Computed values

We ran r2SCAN+rVV10 on monoclinic Fr2 Pb1 S3 in C2/m and found that its hull distance is 43 meV per atom, its density is 5.45 g/cm3 and its energy of formation including the spin-orbit interaction is -0.882 eV/atom. We ran PBEsol on orthorhombic Al1 N6 Sc5 in Pmmm and found that its arithmetic mean of the Voigt and Reuss shear moduli is 162.4 GPa, its E_Hill is 390.0 GPa, its Poisson's ratio νH in the Hill approximation is 0.200, its polycrystalline P-wave velocity is 10.00 km/s, its S-wave velocity of the polycrystalline material is 6.122 km/s and its Debye temperature (elastic) is 912.6 K. We ran r2SCAN+rVV10 on Ta2TeSe2 in C2/m and found that its reflectance trough wavelength is 390 nm and its R_min at the reflectivity dip is 31 %. We ran HSE06 on the S_i defect in orthorhombic Ga1 S3 Y1 in Ama2 (remark: further charges may be stable) and found that its (0/2-) thermodynamic transition level above the valence band edge is 2.15 eV and its (0/2-) thermodynamic transition level below the conduction band edge is 0.70 eV. We ran r2SCAN+rVV10 on hexagonal Bi2 Co1 In6 in P-62m and found that its formation energy from the elements is 0.08 eV/atom. We ran HSE12s+SOC on tetragonal Ga1 W1 Zn2 in P4/mmm and found that its lowest optical phonon frequency at Γ (imaginary shown as negative) is 138.1 cm^-1. We ran r2SCAN+rVV10 on monoclinic C7H11NO4 in P21 and found that its electron effective mass me* at 3° to [101] is 3.1 m₀, its conduction-band effective mass along b is 7.4 m₀ and its electron effective mass me* at 6° to [10−1] is 30 m₀. When Mn4Fe2P3 in Amm2 is calculated with r2SCAN, the occupation n_3d per Mn atom is 5.8, the centroid of the occupied Mn 3d PDOS (EF = 0) is -2.67 eV, the occupation n_3d per Fe atom is 6.7, the centroid of the occupied Fe 3d PDOS (EF = 0) is -2.99 eV, the occupation n_3p per P atom is 3.9 and the centroid of the occupied P 3p PDOS (EF = 0) is -5.31 eV. When monoclinic Br8 Ca2 Pb1 Sr1 in P2/m is calculated with r2SCAN with spin–orbit coupling, the energy separation of the spin-split valence bands is 0.00 meV, the linear-in-k valence-band spin-splitting parameter is 0.00 eV Å, the conduction band spin-splitting energy is 0.00 meV and the spin-splitting strength α in the conduction band is 0.00 eV Å. We ran r2SCAN+rVV10 on monoclinic S1 Se2 in C2 and found that its calculated direct band gap is 1.63 eV. We ran AM05 on cubic Nb3 Sb1 in Pm-3n and found that its calculated energy gap is 0.00 eV. When Nb3 Sb1 (Pm-3n) is measured, the band gap is 0 eV (a metal, no gap). When monoclinic O4 S1 Te1 in Cc is calculated with r2SCAN (remark: without LO-TO splitting), the maximum zone-center phonon frequency (no LO-TO splitting) is 1028 cm^-1. When the Li_Sr defect in orthorhombic strontium hexafluorozirconate (SrZrF6) in Cmme is calculated with HSE06, the (+/-) thermodynamic transition level above the valence band edge is 1.01 eV and the (+/-) thermodynamic transition level below the conduction band edge is 7.71 eV. We ran r2SCAN+rVV10 on monoclinic Br8 Rb2 Sn3 in C2/m and found that its formation energy from the elements is -1.16 eV/atom. When Li on Mg's site in AgMgAsO4 in I-4 is calculated with r2SCAN with HSE06 band edges (remark: further charges may be stable), the photoluminescence linewidth at room temperature for recombination of a conduction-band electron with the defect in charge state 0 is 0.62 eV. We ran r2SCAN and r2SCAN+rVV10 on hexagonal Mo1 Te6 W2 in P-6m2 and found that its n (E ⊥ c) is 4.167 and its refractive index for light polarized along the c axis is 2.608.